| formula | space group | system | functional | remark | result | measured |
|---|---|---|---|---|---|---|
| La2CoF8 | C2/m | - | r2SCAN+U | - | ⟨q_Bader⟩(La) 2.39 e; ⟨q_Bader⟩(Co) 1.57 e; ⟨q_Bader⟩(F) -0.79 e | - |
| ScZrTaO6 | P42nm | +2.4% biaxial strain in the (001) plane, other dimensions held | HSE06 hybrid DFT | - | calculated minimum direct band gap 4.912 eV; mean biaxial stress (tension positive) 9.638 GPa | - |
| orthorhombic BaZrTe3 | Pnma | (101) face | r2SCAN meta-GGA | may be polar | specific surface energy 0.50 J/m² | - |
| triclinic TiTaSbO6 | P-1 | - | G0W0 with spin-orbit coupling | - | calculated Eg 4.22 eV | - |
| rhombohedral Ba12RhPd6 | R-3 | - | r2SCAN meta-GGA | - | E_form -0.41 eV per atom | - |
| orthorhombic BaZnS2 | Pnma | (101) face, Ba-terminated, with Zn beneath | r2SCAN+rVV10 | - | ESS − EV (filled surface states) 0.25 eV; half the trace of the surface stress tensor (tensile positive) -0.3 N/m | - |
| hexagonal CaZr2Zn6 | P6/mmm | - | r2SCAN meta-GGA | - | ⟨V_Bader⟩(Ca) 13.1 Å³; ⟨V_Bader⟩(Zr) 16.4 Å³; ⟨V_Bader⟩(Zn) 19.2 Å³ | - |
| orthorhombic La2Au4Zn2AlGa | C222 | - | r2SCAN meta-GGA | doubtful: the k-mesh, or the interpolation on it, may be too coarse | density of electronic states g(E) within roughly 0.2 eV on either side of the Fermi level 0.605 states/eV per atom | - |
| trigonal Bi4GeTe7 | P-3m1 | Te vacancy, site 2d at 1/3 2/3 0.65 | r2SCAN+rVV10 with HSE06 band edges | further charges may be stable | zero-phonon line (ZPL) for hole capture at q = -2 0.59 eV; lattice relaxation energy for hole capture by the -2 charge state 0.40 eV; mean phonon energy Eph for capture of a hole by the -2 charge state 7 meV; Huang–Rhys factor (lower bound) for hole capture in the -2 charge state 55.8; classical energy barrier for hole capture by multiphonon emission at charge -2 0.02 eV | - |
| K3NaCa(CN2)3 | R-3m | - | r2SCAN meta-GGA | - | V/N 15.2 A^3/atom | - |
| TcAlGe | I4mm | - | r2SCAN shifted to the HSE06 gap | - | ordinary-ray index of refraction at a wavelength of 589 nm 4.66; nc(589 nm) 5.13 | - |
| RbKCdO2 | I4mm | -1.5% biaxial strain in the (001) plane | revTPSS | - | electron effective mass 0.69 mₑ | - |
| tetragonal ZrO2(101) deposited on AlInN2(010) [wurtzite (10-10)] | - | - | r2SCAN+rVV10 | - | work of separation 1.48 J/m²; closest atomic contact across the interface 2.13 Å; interfacial dipole energy 0.692 eV | - |
| Tl2WO4 | P-3m1 | holes | HSE06 + SOC | - | Seebeck coefficient at room temperature and a carrier concentration of 1e+18 cm⁻³ 696 uV/K; Seebeck coefficient at room temperature and a carrier concentration of 1e+19 cm⁻³ 497 uV/K; Seebeck coefficient at room temperature and a carrier concentration of 1e+20 cm⁻³ 299 uV/K; Seebeck coefficient at room temperature and a carrier concentration of 1e+21 cm⁻³ 106 uV/K | - |
| SrAg2Ga2 | P4/nmm | - | r2SCAN meta-GGA | - | V/N 21.8 A^3/atom | - |
| orthorhombic Ag2GaAl | Pmm2 | - | r2SCAN meta-GGA | - | position of the reflectivity dip 520 nm; dip reflectivity R_dip 71 % | - |
| trigonal TiTaFe4 | P3m1 | - | DFT (PBE) | - | V/N 12.8 A^3/atom | - |
| tetragonal Cu3AsTe4 | I-42m | neutral Cu vacancy, Cu-rich | r2SCAN meta-GGA | - | E_f 0.40 eV | - |
| Sr2HfTcO6 | Fm-3m | - | r2SCAN meta-GGA | - | minimum Tc–O interatomic distance 1.99 Å; minimum Hf–O interatomic distance 2.05 Å; minimum Sr–O interatomic distance 2.86 Å | - |
| orthorhombic YTaN2O | Pmc2_1 | at 20 GPa | revPBE0 | - | calculated minimum direct band gap 3.098 eV | YTaN2O (alloy, Pnma) at ambient pressure: band gap 2.1 eV (diffuse reflectance) |
| tetragonal CdMg4S4Se | I-4m2 | -4.5% biaxial strain in the (110) plane, other dimensions held | r2SCAN meta-GGA | - | strain energy Es 40.33 meV/atom; mean biaxial stress (tension positive) -6.587 GPa | - |
| F-43m CdTe(110) on P-4m2 InGaSb2(100) [zincblende (110)] | - | - | r2SCAN+rVV10 | not checked against measurements | VBO (CdTe relative to InGaSb2) -0.79 eV; CBO (CdTe relative to InGaSb2) 0.28 eV | - |
| monoclinic PtSeTe | P2_1/m | - | DFT-LDA | - | density of electronic states g(E) within roughly 0.4 eV on either side of the Fermi level 0.351 states/eV per atom | - |
| amorphous Sb39Se40Te21 | - | - | r2SCAN+rVV10 | a learned potential made the glass | mass density ρm 5.47 g/cm3 | - |